formula & space group & expt. & theory & remark & formation energy per atom [eV per atom] \\
\hline
NdTbS3 & Pnma & - & r²SCAN & - & -2.4 \\
potassium lead plutonium bromide K₂PbPuBr₈ & No. 10 & - & r²SCAN+rVV10 & - & -1.5 \\
bismuth uranate & No. 14 & - & r²SCAN & - & -2.2 \\
B2 RhGa & - & formation enthalpy -146 kJ/mol (by direct synthesis calorimetry) & HSE & - & -0.9 \\
TlTaOI4 & C2 & - & r²SCAN+rVV10 & - & -1.1 \\
lanthanum hafnium niobium oxide LaHfNbO₅ & No. 36 & - & r²SCAN & - & -3.4 \\
WSn₂S₅Se & No. 8 & - & r²SCAN+rVV10 & - & -0.5 \\
Lu-Zr-Hg-In compound LuZrHgIn₅ & No. 123 & - & r²SCAN & - & -0.3 \\
La₆SbBi₅ & No. 12 & - & rev-vdW-DF2 & doubtful: it includes the strain energy of another functional's geometry & -1.1 \\
Ce2HfNbN5 & Cmc21 & - & r²SCAN & - & -1.6 \\
C₁₂H₁₉NOZn & No. 2 & - & r²SCAN+rVV10 & - & -0.2 \\
K-Ba-Hg-Bi compound K₂BaHgBi₂ & No. 26 & - & r²SCAN+rVV10 & - & -0.7 \\
titanium tin oxide TiSn₂O₄ & No. 12 & - & r²SCAN+rVV10 & - & -2.2 \\
Ca3Cu3(PO4)4 & P21/c & - & r²SCAN & - & -2.4 \\
Ca-Pt-Ag-Au compound Ca₄Pt₂AgAu & No. 166 & - & r²SCAN & - & -0.8 \\
scandium zinc germanide Sc₂Zn₃Ge & No. 166 & - & LDA & - & -0.5 \\
Y-Pd-In compound Y₃Pd₈In & No. 160 & - & r²SCAN & - & -0.8 \\
Na₃InI₃Cl₃ & No. 1 & - & r²SCAN+D3(BJ)-ATM & - & -1.6 \\
zirconium niobium molybdenum germanide ZrNbMo₂Ge₂ & No. 31 & - & GGA-PBEsol & - & -0.5 \\
calcium phosphide Ca₂P & No. 141 & - & HSE & - & -0.9 \\
Y-Pt-Ga compound Y₄Pt₇Ga₆ & No. 229 & - & r²SCAN & - & -0.8 \\
cesium lithium silver bromide Cs₂LiAgBr₄ & No. 99 & - & r²SCAN & - & -1.7 \\
TlAgHg₂Si₂O₂F₁₂ & No. 1 & - & HSEsol & - & -2.2 \\
SrCa2LaIr & P4/mmm & - & r²SCAN & - & -0.3 \\